Simulation summary

crystal & space group & method & MLIP-relaxed volume (no DFT relaxation) [Å3/atom] & E_f (MLIP energy and geometry, not DFT-relaxed) [eV per atom] & MLIP energy above competing phases (MLIP-relaxed structure, no DFT relaxation) [meV per atom] & measured \\
\hline
RbNaFePO5 & P21/m & a learned potential, on a structure that the potential relaxed and DFT didn't & 16.20 & -2.287 & 28 & - \\
PbCdPt4Si & P4/mmm, no. 123 & a learned potential, on a structure that the potential relaxed and DFT didn't & 16.69 & -0.264 & 180 & - \\
Li2SO4 & P63/m, no. 176 & a learned potential, on a structure that the potential relaxed and DFT didn't & 12.31 & -2.133 & 34 & Li2SO4 (P21/c): volume 11.70 Å³/atom (diffraction); Li2SO4 (β, P21/c): formation enthalpy -343.33 kcal/mol, or -2.1269 eV/atom \\
BePdNi2Ca2 & C2/m, no. 12 & a learned potential, on a structure that the potential relaxed and DFT didn't & 15.97 & -0.258 & 180 & - \\
LaSbP4 & P21/m, no. 11 & a learned potential, on a structure that the potential relaxed and DFT didn't & 23.47 & -0.574 & 76 & - \\
K2NaB3F12 & C2 & a learned potential, on a structure that the potential relaxed and DFT didn't & 15.63 & -3.228 & 32 & - \\
Ni2Mn2AsP & P-4m2, no. 115 & a learned potential, on a structure that the potential relaxed and DFT didn't & 14.16 & -0.383 & 126 & - \\
SrS4O13 & P1, no. 1 & a learned potential, on a structure that the potential relaxed and DFT didn't & 14.45 & -1.671 & 32 & - \\
NaBO2 & P21/c, no. 14 & a learned potential, on a structure that the potential relaxed and DFT didn't & 12.70 & -2.502 & 44 & NaBO2 (R-3c): volume 11.08 Å³/atom (diffraction), formation enthalpy -975.7 kJ/mol (298 K) \\
BaMnGe & Amm2 & a learned potential, on a structure that the potential relaxed and DFT didn't & 27.30 & -0.379 & 75 & BaMnGe (P4/nmm): volume 26.73 Å³/atom (diffraction) \\
TaScO3F2 & Pc, no. 7 & a learned potential, on a structure that the potential relaxed and DFT didn't & 12.91 & -3.610 & 57 & - \\
MgLaGeB3 & P4/mmm, no. 123 & a learned potential, on a structure that the potential relaxed and DFT didn't & 14.82 & -0.540 & 53 & - \\
InMg2B3 & P-3m1, no. 164 & a learned potential, on a structure that the potential relaxed and DFT didn't & 12.64 & -0.120 & 28 & - \\
Nb3Al2Li3O12 & Pc, no. 7 & a learned potential, on a structure that the potential relaxed and DFT didn't & 9.87 & -2.909 & 65 & - \\
LaBi2NiReO9 & P21 & a learned potential, on a structure that the potential relaxed and DFT didn't & 13.37 & -1.857 & 11 & - \\